We ran DFT (r2SCAN) on Zr₂Pd₉Te in P4/mmm and found that its ε′(633 nm) is 18 and its absorptive part ε_2 of the complex permittivity for 633 nm light is 30.
When Mg₃ZnGa₄ in C2/m is calculated with DFT (r2SCAN), the 3d-projected electron count per Zn site in the occupied bands is 10, the band center ε_3d − E_F of occupied Zn states is -7.90 eV, the 4s-projected electron count per Ga site in the occupied bands is 1.4, the band center ε_4s − E_F of occupied Ga states is -6.22 eV, the 4p-projected electron count per Ga site in the occupied bands is 2.7 and the band center ε_4p − E_F of occupied Ga states is -3.22 eV.
When zinc-blende ZnSe in F4̄3m is calculated with DFT (r2SCAN), the conduction-band density-of-states effective mass is 0.13 m0, the N_c at 300 K is 1.2e+18 per cm³, the energy distance from the lowest conduction band to the next is 4.30 eV, the effective hole mass is 0.65 m0, the hole density-of-states effective mass is 2.0 m0 and the valence-band effective DOS at 300 K is 6.9e+19 per cm³. In experiments on it, the hole mass is 0.6 m_e (zincblende, 300 K).
We ran DFT (r2SCAN) on La₄Sn₂N in I4/mmm and found that its G-modulus is 30.5 GPa, its E is 78.8 GPa, its Poisson's ratio σ is 0.29, its D_calc is 6.31 g/cm3, its hydrostatic bulk modulus is 62.9 GPa and its Ranganathan–Ostoja-Starzewski anisotropy index is 0.46.
We ran DFT (r2SCAN) on Ca2Cu3AuAs4 in P-4m2 and found that its imaginary part of the interband dielectric function at 3 eV is 12 and its imaginary part of the interband dielectric function at 5 eV is 7.7.
When CrRu₂Zn₂ in I4/mmm is calculated with DFT (r2SCAN) (remark: metallic, and in good metals electrons carry most of the heat), the Pugh ratio (K/G) is 2.30, the longitudinal speed of sound is 5.19 km/s, the transverse speed of sound is 2.72 km/s, the average acoustic velocity is 3.04 km/s, the characteristic Debye temperature Θ is 383 K and the glass limit of κ_lat is 1.1 W/m-K.
We ran PET-OMAD-S (machine-learned potential) on WNb₂Al in P4/mmm (remark: without LO-TO splitting) and found that its ω_max(Γ) is 304 cm^-1.
We ran r²SCAN+rVV10 on AcPaS₄ in P4/mmm (absolute temperature 300 K) and found that its cutoff frequency for 50% of the phonon heat transport is 47 cm^-1 and its cutoff frequency for 90% of the phonon heat transport is 196 cm^-1.
When Cu₄CdSn in F4̄3m is calculated with r²SCAN, for its lowest face, the surface energy γ is 1.15 J/m2 and the work function Φ is 4.47 eV.
We ran r²SCAN+rVV10 on C₄H₁₂Br₄Se₂Te in P2₁/c and found that its atomic volume is 15.4 A^3/atom. Measurements on C4H12Br4Se2Te (P21/c) find a volume of 15.49 Å³/atom (100 K, diffraction).
When MoReS₄ in C2/m is calculated with r²SCAN+D3(BJ), the DOS within ~0.4 eV of E_F is 0.422 states/eV per atom.
We ran r²SCAN+rVV10 on hexagonal MoTe₂(0001)/CaAl₄O₇(100) and found that its work of separation is 0.337 J/m2, its minimum interfacial distance is 3.14 Å and its interface dipole is -0.000973 eV.